## SrNi(PO4)2 (No. 12)
r2SCAN+U results
formation energy from the elements: -2.27 eV atom⁻¹

## La4TiO4Se4 (No. 12)
DFT-r2SCAN results
single-crystal elastic constant C44: 40.5 GPa
single-crystal elastic constant C55: 30.8 GPa
single-crystal elastic constant C66: 32.6 GPa
single-crystal elastic constant C15: 6.0 GPa
single-crystal elastic constant C25: -1.7 GPa
single-crystal elastic constant C35: 14.5 GPa

## SrMgAgAu (No. 160)
DFT-r2SCAN results
Sr 4d PDOS at E_F (states/eV/Sr atom): 0.57
Ag 4d PDOS at E_F (states/eV/Ag atom): 0.026
Au 5d PDOS at E_F (states/eV/Au atom): 0.041

## PdSb2 (No. 58), under uniaxial strain of +1.2% in the [010] direction
vdW-DF3-opt2 results
volume per atom: 24.2 Å³ per atom
measured: unstrained PdSb2 (Pa-3): volume = 22.45 Å³/atom (diffraction)

## orthorhombic CaB2O4(101) covered by tetragonal Ta4N5(100)
r2SCAN+rVV10 results
remark: this method failed a lab check: work of separation
W_sep: 1.22 J/m^2

## K3Na2F6 (C2/m)
DFT-r2SCAN results
volume per atom: 17.3 Å³ per atom

## SrAgCuSi2 (I-4m2)
rMS-RPBEl results
volume per atom: 18.9 Å³ per atom

## CuSbF7 (No. 74)
r2SCAN and HSE06 results
optical permittivity ε_opt: 1.97
lattice contribution to the static dielectric constant: 2.26
index of refraction (n): 1.40
birefringence magnitude: 0.045
sub-gap reflectivity R: 0.028
electronic dipole polarizability: 8.23 Å³ per formula unit

## Cs2Rb3F5 (C2/m)
DFT-r2SCAN results
volume per atom: 24.6 Å³ per atom

## IrBiP (No. 14)
HSE06 + spin-orbit coupling results
relaxation-time-normalized electrical conductivity of the undoped crystal at 300 K: 0.00065 ×10¹⁸ per Ω m s
relaxation-time-normalized electrical conductivity of the undoped crystal at 600 K: 0.13 ×10¹⁸ per Ω m s
relaxation-time-normalized electrical conductivity of the undoped crystal at 900 K: 0.93 ×10¹⁸ per Ω m s

## C15H14Cl2FNO3 (No. 2)
r2SCAN+rVV10 shifted to the HSE06 gap results
refractive index in the long-wavelength limit: 1.72
optical permittivity ε_opt: 2.96
refractive index n (λ = 589 nm): 1.76
static electronic birefringence: 0.242
Δn(589 nm): 0.281
ν_d: 23

## La2RuAl3 (P63/mmc)
DFT-r2SCAN results
Al 3p orbital occupancy per atom: 2.1
occupied Al 3p band centre relative to E_F: -2.58 eV

## Ca2NiPt3Ga4 (P-4m2)
DFT-r2SCAN results
g(E_F): 0.45 per eV per atom

## La2CoGaC (No. 123)
DFT-r2SCAN results
ε″ (interband, 3 eV): 9.4
ε″ (interband, 5 eV): 6.2

## TiRh5Ga4(101) slab (No. 123), 11.5-Å-thick slab
DFT-r2SCAN results
DOS within ~0.2 eV of E_F: 0.501 states/eV per atom

## Al3BN4 (No. 8)
DFT-r2SCAN results
ferroelectric switching barrier (upper bound): 389 meV per atom
upper limit of the intrinsic coercive field: 127 MV/cm
E_nonpolar − E_polar: 338 meV per atom

## MoNOF7 (No. 2)
DFT-HSE06 results
calculated VBM–CBM gap: 4.86 eV

## NiRh4Ir (No. 36)
DFT-r2SCAN results
calculated energy gap including spin-orbit interaction: 0.00 eV

## Cu3MoTe4 (No. 215)
r2SCAN+rVV10 results
bulk modulus B_0: 31 GPa

## ScSb2Se2S2Br (C2/m), +2% uniaxial strain along [010]
r2SCAN+D3(BJ) results
elastic strain energy: 2.493 meV per atom
uniaxial tensile stress (negative in compression): 1.596 GPa

## ScNbN2 (No. 160)
DFT-r2SCAN results
remark: doubtful: the gap is so narrow that the bands may be inverted
CBM effective mass: 0.70 m_0

## Ba2SrIr3O12 (No. 8)
DFT-r2SCAN results
volume per atom: 13.8 Å³ per atom

## KInBr4 (No. 52), Sn_In, defect formation energy minimized over growth conditions
r2SCAN+rVV10 with HSE06 band edges results
formation energy E_f of the defect with charge +1 for a Fermi level at the top of the valence band: -1.10 eV
formation energy E_f of the defect with charge 0 for a Fermi level at the top of the valence band: 1.14 eV
formation energy E_f of the defect with charge -1 for a Fermi level at the top of the valence band: 3.68 eV

## quadruple perovskite YCu3Fe4O12 (No. 204)
r2SCAN+U results
modulus of rigidity: 102 GPa
E-modulus: 264 GPa
Poisson's ratio σ: 0.29
ρ_calc: 5.78 g/cm3
modulus of hydrostatic compression: 211 GPa
elastic anisotropy (universal index): 0.00